r2SCAN+rVV10 with HSE06 band edges run on monoclinic Ba2TiS4 (P21/m, no. 11), native Ti interstitial (Ti_i) finished: ZPL energy for electron capture by the +3 charge state = 2.04 eV, relaxation energy E_rel (electron capture, initial charge +3) = 0.43 eV, average vibrational quantum for electron capture by a centre of charge +3 = 29 meV, classical electron capture barrier for charge state +3 = 1.51 eV, PL band maximum ħω_max for radiative capture of a CBM electron in charge state +3 = 1.61 eV, emission FWHM at 300 K for electron capture in charge state +3 = 0.37 eV
DFT (r2SCAN) run on monoclinic K2TiF8 (C2/m, no. 12) finished: average volume per atom = 16 Å³ per atom
DFT (r2SCAN) run on orthorhombic YRh6In5 (Cmmm, no. 65) finished: d_NN(Rh–In) = 2.75 Å, d_NN(Y–Rh) = 2.85 Å
a dielectric-dependent hybrid+SOC run on BaTi0.25Sn0.75O3/KTaO3 heterojunction on a (001) KNb0.75Sb0.25O3 substrate (remark: this method failed a lab check: barrier for electrons) finished: conduction band offset ΔE_c (positive if lower in the first layer) = -0.596 eV
r2SCAN+rVV10 shifted to the HSE06 gap run on monoclinic La2PdS3 (C2/c, no. 15) finished: computed absorption onset relative to the band gap = 0.11 eV, photon energy at which the direct absorption coefficient reaches 10 μm⁻¹ = 2.79 eV, absorption coefficient at 589 nm from direct transitions = 4.9 per μm, ideal solar cell efficiency for a 0.5 μm thick absorber with direct absorption only = 24.6 %
r2SCAN+rVV10 with HSE06 band edges run on P6/mmm LaCu2(10-10)/Pm-3m BaSnO3(110) contact, fit 2 (remark: this method failed a lab check: a barrier's change between two metals on one substrate) finished: Schottky barrier height for electrons = -0.531 eV, Schottky barrier height for holes = 3.12 eV
DFT (r2SCAN) run on tetragonal YScAu2 (P4/mmm, no. 123) finished: N(E_F) with SOC = 0.56 per eV per atom
DFT (r2SCAN) run on orthorhombic Pd6Cu5In (Cmmm, no. 65) finished: lightness in the CIE L*a*b* color space = 82, CIE a* = 1, CIELAB yellow-blue coordinate b* = 6, CIE 1976 a,b chroma = 6
DFT (r2SCAN) run on monoclinic Ba5B4O10F2 (C2/c, no. 15), for T = 300 K finished: κ_L at 100 nm grain size = 0.67 W/(m K), C_V per unit volume = 1.96 MJ/(m³ K)
MACE-MPA-0 (machine-learned potential) run on hexagonal Pd5Ni (P-62m, no. 189) finished: G_H = 47.71 GPa, E_VRH = 129.4 GPa, single-crystal elastic constant C11 = 219.8 GPa, single-crystal elastic constant C12 = 135.1 GPa, single-crystal elastic constant C13 = 95.55 GPa, single-crystal elastic constant C33 = 259.1 GPa
r2SCAN+rVV10 run on triclinic C16H4N4Cl4 (P-1, no. 2) finished: hole effective mass at 24° from [011] = 0.56 m₀, hole effective mass at 4° from [01−1] = 4.4 m₀
DFT (r2SCAN) run on orthorhombic Y3Pd4Sn4 (Immm, no. 71) finished: width of the hyperbolic frequency range = 0.00 eV, absorptive part ε_2 of the interband dielectric function averaged from 800 to 2500 nm = 30
r2SCAN+rVV10 run on monoclinic Ca5Ag2N2 (C2/m, no. 12) finished: interband imaginary permittivity ε″ at 0.5 eV = 26, interband imaginary permittivity ε″ at 0.75 eV = 11, interband imaginary permittivity ε″ at 1 eV = 11, interband imaginary permittivity ε″ at 1.25 eV = 11, interband imaginary permittivity ε″ at 1.5 eV = 11, interband imaginary permittivity ε″ at 2 eV = 12
DFT (r2SCAN) run on monoclinic YAgZn11 (C2/m, no. 12) finished: 11 component of the elastic stiffness tensor in Voigt notation = 140 GPa, 12 component of the elastic stiffness tensor in Voigt notation = 68.9 GPa, 13 component of the elastic stiffness tensor in Voigt notation = 63.3 GPa, 22 component of the elastic stiffness tensor in Voigt notation = 154 GPa, 23 component of the elastic stiffness tensor in Voigt notation = 69.7 GPa, 33 component of the elastic stiffness tensor in Voigt notation = 161 GPa
HSE06+D3 run on rhombohedral magnesium telluride (MgTe) (R-3m, no. 166), -1% axial strain in the [11-20] direction finished: computed smallest direct gap = 3.038 eV, E(ε) − E(0) = 0.385 meV atom⁻¹, uniaxial stress σ (positive in tension) = -0.364 GPa [experiment: unstrained MgTe (F-43m): band gap = 3.6 eV]
r2SCAN+U run on orthorhombic cobaltous fluoride (CoF2) (Pnma, no. 62) finished: valence-band separation E_v1 − E_v2 within the VBM spin channel = 0.00 eV